Compound & Symmetry & System & measured & Theory & Remark & Result \\
\hline
K2Ac2US6 & C2/m & - & - & r²SCAN+rVV10 & - & electric field gradient V$_{zz}$ at K -1.08 ×10²¹ V/m²; EFG asymmetry parameter η at the K site 0.10; K quadrupolar coupling constant C$_Q$ (absolute value) 1.57 MHz; highest K NQR frequency 0.787 MHz; electric field gradient V$_{zz}$ at Ac 19.5 ×10²¹ V/m²; EFG asymmetry parameter η at the Ac site 0.16 \\
La5MgGa4 & P4/mmm & - & - & r2SCAN meta-GGA & - & 5d orbital population per La atom (occupied states) 2.3; centroid of the occupied La 5d PDOS (E$_F$ = 0) -1.73 eV; 4f orbital population per La atom (occupied states) 0.2; centroid of the occupied La 4f PDOS (E$_F$ = 0) -0.95 eV; 4s orbital population per Ga atom (occupied states) 1.2; centroid of the occupied Ga 4s PDOS (E$_F$ = 0) -5.92 eV \\
YRuPdSi$_2$ & No. 119 & - & - & r2SCAN meta-GGA & - & average Bader volume of Y 14.8 Å³; average Bader volume of Ru 19.3 Å³; average Bader volume of Pd 18.6 Å³; average Bader volume of Si 15.0 Å³ \\
Cs2Pd3USe6 & Fmmm, no. 69 & - & - & r²SCAN+rVV10 & - & shortest Pd–Se distance 2.46 angstrom; shortest U–Se distance 2.84 angstrom; shortest Cs–Se distance 3.48 angstrom \\
Rb$_2$HfCl$_2$I$_4$ & No. 12 & - & - & DFT-LDA & doubtful: it includes the strain energy of another functional's geometry & heat of formation -1.72 eV per atom \\
Co3PdSe8 & C2/m & - & - & r²SCAN+rVV10 & - & resistivity × MFP, worst axis 25.4 ×10⁻¹⁶ Ω m² \\
Y$_2$AuAl$_6$Ge$_4$ & No. 166 & - & - & r2SCAN meta-GGA & - & L* value 75; redness (a*) 0.00; b* value 2; CIE 1976 a,b chroma 2 \\
Ni$_2$ZnSn$_4$ & No. 166 & - & - & HSE06 hybrid DFT & doubtful: it includes the strain energy of another functional's geometry & heat of formation -0.18 eV per atom \\
Y$_3$ZrP$_4$ & No. 65 & - & - & r2SCAN meta-GGA & - & L* value 68; redness (a*) -2; b* value -2; CIE 1976 a,b chroma 3 \\
SrCu$_4$Sb$_2$ & No. 166 & - & - & r2SCAN meta-GGA & - & L* value 74; redness (a*) -1; b* value 1; CIE 1976 a,b chroma 2 \\
Nb$_6$GaSn & No. 38 & - & - & r2SCAN meta-GGA & - & Fermi-level DOS including spin-orbit effects 0.56 per eV per atom \\
ReB2-type OsB$_2$ & - & - & - & PBEsol+SOC & - & median phonon energy weighted by contribution to the resistivity at 77 K 16 meV \\
Rb$_3$WF$_8$ & No. 36 & - & - & r²SCAN+U & - & 4p orbital population per Rb atom (occupied states) 6.0; barycentre of the filled part of the Rb 4p band referenced to the valence band edge E$_v$ -9.19 eV; 5d orbital population per W atom (occupied states) 2.9; barycentre of the filled part of the W 5d band referenced to the valence band edge E$_v$ -5.65 eV; 2p orbital population per F atom (occupied states) 5.6; barycentre of the filled part of the F 2p band referenced to the valence band edge E$_v$ -4.41 eV \\
Mg2In3GaO8 & R-3m & -3.6% biaxial strain in the (11-20) plane & - & r²SCAN+D4 & - & softest optical mode frequency at q = 0 (negative if unstable) 82.33 cm-1; average electronic part of the relative permittivity 3.598; orientationally averaged refractive index in the long-wavelength limit 1.897 \\
CoPdSi & No. 129 & - & - & PBEsol+DMFT & - & maximum long-time d-shell magnetic moment in the paramagnetic phase 0.157 Bohr magnetons; largest equal-time local magnetic moment of any d shell 1.373 Bohr magnetons; quasiparticle mass renormalisation 1.334 \\
Na$_2$CuF$_4$ & No. 14 & (1 1 $\bar{1}$) surface, NaF termination above F, F, NaF and 2 Cu & - & r2SCAN meta-GGA & - & direction-averaged surface stress (tensile positive) 0.0 N/m \\
GeS & P3m1 & - & GeS (Pnma): volume 20.48 Å³/atom (diffraction) & r²SCAN+rVV10 & - & V/N 23.7 Å³ per atom \\
AcCd$_2$BiO$_6$ & No. 146 & -2.4% equibiaxial strain in (0001) & - & DFT (PBEsol) & doubtful & directionally averaged hole effective mass (harmonic mean) 2.744 m₀ \\
rock-salt ScN & Fm-3m & +3% biaxial strain in the (110) plane & - & PET-OMat-S (machine-learned potential) & - & softest optical mode frequency at q = 0 (negative if unstable) 180.3 cm-1 \\
La$_2$Co$_3$ & No. 64 & (0 1 0) surface, La termination above Co & - & r2SCAN meta-GGA & - & local moment on the cobalt atoms nearest the surface 1.45 Bohr magnetons \\
Mg$_2$Rh$_4$Ga$_3$ & No. 12 & - & - & r2SCAN meta-GGA & - & L* value 77; redness (a*) -1; b* value 3; CIE 1976 a,b chroma 3 \\
Ba2GaSi3 & Fmmm & neutral Ga vacancy, 24-atom cell & - & OFR2 & - & average DOS within approximately ±0.4 eV of the Fermi level 0.445 states/eV per atom \\
Cs$_2$Ba$_2$PuO$_6$ & No. 12 & - & - & r²SCAN+U & - & shortest Pu–O distance 2.09 angstrom; shortest Ba–O distance 2.65 angstrom; shortest Cs–O distance 3.01 angstrom \\
C$_5$H$_{11}$N$_2$O$_5$P & No. 2 & - & - & r²SCAN+rVV10 & - & valence-band separation E$_{v1}$ − E$_{v2}$ 0.27 eV \\
IrCu$_8$ & No. 139 & - & - & vdW-DF2 & - & average DOS within approximately ±0.2 eV of the Fermi level 0.446 states/eV per atom \\
Pm-3m Ti3AlN(100) on P4mm BaTiO3(100) & - & - & - & r²SCAN+rVV10 & - & shortest nearest-neighbour distance across the interface 1.98 angstrom; interfacial dipole shift -0.788 eV \\
W$_2$Mn$_3$Co & No. 166 & - & - & r2SCAN meta-GGA & - & μ_W -0.09 Bohr magnetons; μ_Co 0.51 Bohr magnetons \\
SrBiO$_2$Cl & No. 63 & - & - & r2SCAN meta-GGA & - & α$_e$ 3.53; electron polaron binding energy E$_p$ 138 meV; α$_h$ 8.02; mean energy of the longitudinal polar phonons 39 meV \\
TaCuSi & No. 62 & - & - & r2SCAN meta-GGA & - & L* value 75; redness (a*) -1; b* value 0.00; CIE 1976 a,b chroma 1 \\
HfSnS$_4$ & No. 164 & - & - & HSE06+D3 & - & V/N 21.5 Å³ per atom \\
RbMn(NO$_2$)$_3$ & No. 146 & - & - & r²SCAN+SOC & - & anisotropy constant K 0.022 MJ/m³; magnetic anisotropy energy (MAE) 0.019 meV per magnetic atom \\
P63/mmc Re(0001) on R-3c InBO3(10-11) & - & - & - & r²SCAN+rVV10 with HSE06 band edges & this method failed a lab check: a barrier's change between two metals on one substrate & Schottky barrier Φ$_n$ 1.30 eV; Schottky barrier Φ$_p$ 3.46 eV \\